IrMnZnO<sub>6</sub> (space group P-31c) / r2SCAN+U / rms displacement at 298 K (O, c): 0.077 Å / rms displacement at 298 K (O, perpendicular to c): 0.071 Å
69ZnO–26HfO<sub>2</sub>–5SiO<sub>2</sub> glass (mol%) / r2SCAN+rVV10 (remark: a learned potential made the glass; this method failed its lab check; its conductivities tend to be low) / Allen-Feldman thermal conductivity at 300 K: 0.733 W/(m K) / thermal diffusivity at 300 K: 0.281 mm²/s
K2PaNbO6 (space group P4mm) / r2SCAN / energy of formation: -3.06 eV per atom
Nb<sub>2</sub>O<sub>5</sub> (space group Pmma) / TASK / hole mass (harmonic mean over directions): 1.734 m_e
W<sub>2</sub>GdCsO<sub>8</sub> (space group P-3m1) / r2SCAN / mean spins with what they induce (Gd): 7 μB
1T-TaSe<sub>2</sub>/SnS<sub>2</sub> monolayer contact / r2SCAN+rVV10 / unrelaxed work of separation: 0.237 J/m² / spacing: 3.398 Å / work function of the contact: 4.818 eV
SrO (space group P6<sub>3</sub>/mmc) / LDA / volume: 16.1 Å³ per atom [experiment: SrO (Fm-3m): volume 14.99 Å³/atom (diffraction)]
NbInO<sub>4</sub> (space group P2/c), In 3d5/2 XPS peak / HSE06 / binding energy from the valence band top: 439.09 eV
Ta<sub>2</sub>O<sub>5</sub> (space group C2/m), uniaxially strained by +2.4% along [001] / G0W0+BSE / binding energy of the lowest direct exciton: 0.770 eV / energy of the lowest bright exciton: 4.993 eV / refractive index at 589 nm with excitons: 1.941 [experiment: unstrained Ta2O5 (phase not stated): refractive index 2.24 (single crystal, at 514.5 nm)]
Rh<sub>5</sub>SrSb<sub>3</sub> (space group Cmcm) / r2SCAN / states at Fermi level with spin-orbit coupling: 0.48 per eV per atom
Li<sub>2</sub>FeInP<sub>4</sub>O<sub>14</sub> (space group P1) / r2SCAN+U / energy above hull: 0.0 meV/atom / density: 3.30 g/cm³
BiNaSeTe (space group R3m) / PET-MAD-S 1.6+D3(BJ) (machine-learned potential) / bulk modulus: 34 GPa